DFT results

DD-r2SCANH with spin-orbit coupling gives chalcopyrite ZnGeP₂ [I-42d] a calculated E_gap of 1.88 eV. Measurements on it find a band gap of 2.0 eV (single crystal, absorption edge and electroreflectance).